Computed values

| Compound | Symmetry | Case | Method | Calculated band gap E_g [eV] | expt. |
|---|---|---|---|---|---|
| monoclinic Na₂Nb₄O₁₁ | Cm | - | r2SCAN meta-GGA | 3.33 | Na2Nb4O11 (C2/c): band gap = 3.6 eV (powder) |
| O3-NaTiO2 | R-3m | - | HSE06 hybrid DFT | 2.03 | - |
| rhombohedral Rb₃MoI₃Br₃ | R3c | - | HSE06 hybrid DFT | 3.49 | - |
| KAlSeS | Pna21 | - | DFT (PBE) | 2.95 | - |
| YGeNbO6 | P312 | - | DD-r2SCANH with spin-orbit coupling | 5.51 | - |
| cubic ordered TlI₀.₅Cl₀.₅ | Fm3̄m | - | G0W0 with spin-orbit coupling | 2.11 | - |
| BiIrSe | R3 | - | HSE06 hybrid DFT | 1.20 | - |
| NaYS2 | R-3m | at 0.5 GPa | DFT (PBEsol) | 2.12 | NaYS2 (R-3m): band gap = 4.01 eV (doped, band edge in photoluminescence excitation) |
| orthorhombic PdBr₂Cl | Immm | - | HSE06 hybrid DFT | 0.00 | - |
| monoclinic P₂TeO₇ | P2₁ | - | HSE06 hybrid DFT | 5.25 | - |
| vacancy-ordered double perovskite dipotassium hexabromoosmate | - | uniaxial strain ∥ [001]: +2% | RPBE | 0.00 | - |
| BiAu3I6 | P-1 | - | HSE06 hybrid DFT | 1.82 | - |